{"formula": "G-lanthanum pyrosilicate", "sg": "P21/c, No. 14", "xc": "r²SCAN", "most intense Raman peak [cm⁻¹]": 315, "percentage of the total Raman spectral area in the strongest line": 8, "scattering efficiency of the strongest Raman line [×10⁻⁹ per cm per sr]": 20, "summed Raman efficiency ΣS_i (all peaks) [×10⁻⁹ per cm per sr]": 270, "average high-frequency dielectric constant ε_∞": 3.22}
{"formula": "orthorhombic La4N2Te3", "sg": "Pnma, No. 62", "xc": "r2SCAN+rVV10 and r2SCAN", "mean energy of the longitudinal polar phonons [meV]": 31}
{"formula": "triclinic GaH2NpO6", "sg": "P-1, No. 2", "xc": "r²SCAN", "electron occupation of the 4s subshell per gallium atom": 0.5, "barycentre of the filled part of the Ga 4s band referenced to the valence band edge E_v [eV]": -6.62, "electron occupation of the 4p subshell per gallium atom": 0.7, "barycentre of the filled part of the Ga 4p band referenced to the valence band edge E_v [eV]": -4.34, "electron occupation of the 6d subshell per neptunium atom": 1.7, "barycentre of the filled part of the Np 6d band referenced to the valence band edge E_v [eV]": -3.62}
{"formula": "orthorhombic strontium hafnium oxide (SrHfO3)", "sg": "Cmcm, No. 63", "case": "Ce(Sr) defect (4-fold site), 1 out of 8", "xc": "TM", "remark": "doubtful", "net magnetic moment of the simulation cell (spin only) [μB]": 1.273, "maximum atom-resolved spin moment [μB]": 1.194}
{"formula": "half-Heusler zirconium nickel stannide", "xc": "r²SCAN", "electron effective mass for density of states calculations [m0]": 1.7, "effective DOS N_c (T = 300 K) [cm⁻³]": 5.7e+19, "splitting between the lowest and second-lowest conduction bands [eV]": 1.41, "m_h [m0]": 0.89, "hole DOS mass m_dh [m0]": 3.1, "effective DOS N_v (T = 300 K) [cm⁻³]": 1.4e+20}
{"formula": "trigonal potassium hexacyanoplatinate (K2Pt(CN)6)", "sg": "P-31m, No. 162", "case": "n-type conduction", "xc": "HSE06 + SOC", "remark": "The electrons are so heavy that they may hop rather than move in bands, which the calculation assumes", "largest ratio of power factor to scattering time at room temperature [×10¹⁰ W/(m K² s)]": 7.2, "largest ratio of power factor to scattering time at 600 K [×10¹⁰ W/(m K² s)]": 5.1, "largest ratio of power factor to scattering time at 900 K [×10¹⁰ W/(m K² s)]": 3.7}
{"formula": "cubic CaFrH3", "sg": "Pm-3m, No. 221", "case": "absolute temperature 300 K", "xc": "r²SCAN", "50% thermal conductivity accumulation frequency at 100 nm grain size [cm⁻¹]": 134, "90% thermal conductivity accumulation frequency at 100 nm grain size [cm⁻¹]": 169}
{"formula": "monoclinic neodymium orthoniobate (NdNbO4)", "sg": "C2/c, No. 15", "xc": "r²SCAN", "average Bader volume per Nd atom [Å³]": 15.7, "average Bader volume per Nb atom [Å³]": 9.9, "average Bader volume per O atom [Å³]": 13.7}
{"formula": "NaCl-type lutetium(III) nitride", "xc": "HSE06+D3", "calculated direct gap E_g^dir [eV]": 1.51, "expt.": "smallest direct gap 1.55 eV (optical absorption edge)"}
{"formula": "Tl3UCl7", "sg": "P1", "xc": "r2SCAN+U", "heat of formation [eV/atom]": -1.61}
{"formula": "Cs2Te3", "sg": "Cmc21", "xc": "HSE06@PBE", "calculated smallest direct gap [eV]": 1.159}
{"formula": "Y3Mg2Zn", "sg": "P4/mmm", "xc": "r²SCAN", "crystallographic density D_x [g cm⁻³]": 4.06}